DFT results

Task: estimate the MACE-MPA-0 (machine-learned potential) result for La2Cu2O5 [No. 55] (+2.4% biaxial strain in the (001) plane).
Answer: cell volume per atom 13.0 Å³ per atom
Experiment gives unstrained La2Cu2O5 (Pbam) a volume of 12.44 Å³/atom (10 K, diffraction).

Task: estimate the PET-OMat-S (machine-learned potential) result for Mg2SnSiN4 [No. 121].
Answer: cell volume per atom 12.4 Å³ per atom

Q: What does LDA give for RuAgPtNiAl4 [No. 47]?
A: The cell volume per atom is 13.3 Å³ per atom.

Q: What does HSE06 give for Be2Mg2STe3 [No. 115]?
A: The cell volume per atom is 25.1 Å³ per atom.

Q: What does r2SCAN give for CsMgGaF6 [No. 74]?
A: The cell volume per atom is 14.9 Å³ per atom.

Q: What does r2SCAN give for Ca3SnF2 [No. 63]?
A: The cell volume per atom is 22.9 Å³ per atom.

Q: What does r2SCAN give for Mg2OSe [No. 59]?
A: The cell volume per atom is 15.1 Å³ per atom.

Task: estimate the r2SCAN result for MgMnRh2 [No. 225].
Answer: cell volume per atom 14.2 Å³ per atom